First-principles data

formula; space group; case; method; remark; atomic volume [A^3/atom]; experiment
WCdS4; I4_1/a; -; LDA; doubtful: it relaxed to a cell whose proportions differ from the given one's by over 8%; 23.7; -
Zn3CdTe3Se; Pmm2; -; PBEsol; -; 27.8; -
Al2LiSc3; P4/mmm; -; PBEsol; -; 19.4; -
BaCu(CO3)F2; Pbcm; -; r2SCAN; -; 12.5; volume 12.48 Å³/atom (diffraction)
MnCuF4; P2_1/c; -; r2SCAN; -; 12.2; -
Ta2Hf2CN3; R-3m; -; r2SCAN; -; 11.3; -
HfScMnCu3O6; P6_322; -; r2SCAN+U; -; 13.0; -
Zr9Pb4N6; R-3m; -; r2SCAN; -; 16.9; -
tellurite (tellurium dioxide); -; -3% equibiaxial strain in (001); rev-vdW-DF2; -; 14.8; unstrained TeO2 (Pbca): volume 15.36 Å³/atom (diffraction)
LaRh0.75Sc0.25O3; Pnma; random solid solution; r2SCAN; -; 12.7; -
Cd3SrRb4F12; Im-3m; -; r2SCAN; -; 18.1; -
MgRbAsBr3Cl3; P1; -; r2SCAN+SOC; -; 32.3; -
Zn3IrNi2Zr3; P-62m; -; r2SCAN; -; 15.9; -
CdZnZrY; I4/mmm; -; PBEsol; -; 21.3; -
CoTi5; P4/mmm; -; PET-OMat-S (machine-learned potential); -; 15.8; -
AlNa2H5; P4/mmm; -; PBEsol; -; 12.0; -
SrPtAs2; P2/m; -; HISS; -; 23.5; -
MgCo2F6; P-31m; -; PBEsol; -; 11.0; -
C13H11ClN2O2; P-1; -; r2SCAN+rVV10; -; 9.6; -
La2KCsO4; P-6m2; -; MS-PBEl; -; 20.4; -
CmNi2; Fd-3m; -; optPBE-vdW; not the ground state; 15.7; -
Si3C2Sn; P3m1; 12 GPa; r2SCAN; -; 14.1; -
K2OsO6H4; I4/mmm; -; r2SCAN; -; 10.7; volume 11.30 Å³/atom (173 K, diffraction)
AsOFCl2; P2_1/c; 4 GPa; rev-vdW-DF2; -; 18.2; -
ZnFe(O2)F5; Imma; -; r2SCAN+U; -; 13.6; -
Ni7Ba12Na2O27; P321; -; r2SCAN; -; 14.4; -
Ni3FeMn4; Pmmm; -1% uniaxial strain parallel to [010]; SevenNet-0 (machine-learned potential); -; 12.1; -
ZrMg6Ca; P-6m2; -; r2SCAN; -; 23.9; -
La15Rh5Cd2; R3m; -; r2SCAN; -; 30.0; -
Al2RaBr6; R3; -; PET-MAD-S 1.6+D3(BJ) (machine-learned potential); -; 35.4; -
Hf4S5; Cm; -; r2SCAN+rVV10; -; 18.4; -
AlLiP2S6; C2/c; -; r2SCAN+rVV10; -; 20.5; -